When YB₆ (yttrium boride) [#221] is calculated with HSEsol, the bulk modulus K is 185 GPa. In experiments on it, the bulk modulus is 165.9 GPa (cubic CaB6-type, 300 K, synchrotron X-ray diffraction in diamond anvil cell).